First-principles data

| Formula | Space group | System | Method | Remark | Result | measured |
|---|---|---|---|---|---|---|
| MnNi3 | No. 59 | - | r²SCAN | - | reflectivity for light of wavelength 450 nm 56 %; reflectivity for light of wavelength 550 nm 57 %; reflectivity for light of wavelength 633 nm 61 %; reflectivity for light of wavelength 650 nm 61 % | - |
| HfCuGeAs | No. 129 | - | r²SCAN | - | spectral bandwidth of optical hyperbolicity 0.00 eV; chroma C* 2; perceptual lightness L* 74; a* value -2; colour coordinate b* -1; minimum plasma frequency over polarization directions 1.68 eV | - |
| CoGaO3 | No. 148 | - | r2SCAN+U shifted to the HSE06 gap | - | lowest photon energy with direct absorption coefficient α_dir ≥ 1 μm⁻¹ 4.24 eV; calculated absorption edge offset above E_g 0.12 eV; lowest photon energy with direct absorption coefficient α_dir ≥ 10 μm⁻¹ 4.43 eV; α_direct at λ = 589 nm 0.00 per μm; limiting efficiency of a 0.5-micrometre-thick solar cell based on the direct absorption spectrum 0.0 % | - |
| Ta2NbW3Mo6 | Immm | - | r²SCAN | - | lightness in the CIE L*a*b* color space 78; a* coordinate in CIELAB color space 3; b* -1; chroma C* 3 | - |
| V7Se12 | No. 12 | - | r2SCAN+rVV10 | - | average volume of vanadium atoms by Bader partitioning 10.2 Å³; average volume of selenium atoms by Bader partitioning 25.2 Å³ | - |
| ZnV2Ga4 | No. 139 | lattice fixed to that of MgV2Ga4 | AM05 | - | near-Fermi-level density of states (DOS, window half-width ≈ 0.2 eV) 0.494 states/eV per atom | - |
| InGaP2 | Pmc21 | - | PBEsol | without LO-TO splitting | highest-frequency Γ mode without LO–TO splitting 366 cm-1 | InGaP2 (alloy, F-43m): highest zone-centre phonon 372 cm⁻¹ (infrared transmission) |
| cubic TaN(100) on a palmierite-type Ba3V2O8(01-12) substrate | - | - | r2SCAN+rVV10 with HSE06 band edges | this method failed a lab check: a barrier's change between two metals on one substrate | n-type Schottky barrier height 0.55 eV; p-type Schottky barrier height 4.79 eV | - |
| PbZnCl4 | No. 141 | - | r²SCAN | - | r²SCAN energy gap without spin-orbit interaction 4.45 eV | - |
| C7H9CoNO7 | No. 2 | - | r2SCAN+U+rVV10 | - | band-gap shift per unit pressure -87.2 meV/GPa; calculated dE_g/d ln V 3.08 eV; calculated derivative of the smallest direct gap with respect to ln V 3.27 eV; volume dependence of the magnetic moment, ∂ln m/∂ln V -0.03; bulk modulus −V(∂P/∂V) 35.3 GPa | - |
| Sr3Cu4Al4 | I-43m | - | r²SCAN | - | Cu NQCC (absolute value) 10.6 MHz; frequency of the uppermost Cu NQR line 5.30 MHz; Al-site V_zz 0.02 ×10²¹ V/m² | - |
| Ba3Hf2TiO9 | P-3m1 | - | r²SCAN | - | basal-plane hole effective mass 2.1 mₑ; c-axis hole effective mass 2.1 mₑ | - |
| Ca3NiGa3Si2 | No. 189 | - | r²SCAN | - | average imaginary part of the interband relative permittivity (800–2500 nm) 24 | - |
| rhombohedral InSe | - | N-for-Se substitution, at (0, 0, 0.28), Wyckoff 3a | HSE06 | - | (0/−1) level relative to the valence band maximum 0.33 eV; (0/−1) level's depth below the conduction band minimum 0.82 eV | - |
| Ba3Pd7Au2 | R-3m | - | r²SCAN | - | Im ε_inter at ħω = 3 eV 13; Im ε_inter at ħω = 5 eV 6.6 | - |
| Sc3MgAl | No. 63 | - | r²SCAN | - | PDOS(E_F) of scandium 3d orbitals per eV per atom of Sc 0.90; PDOS(E_F) of aluminum 3p orbitals per eV per atom of Al 0.17 | - |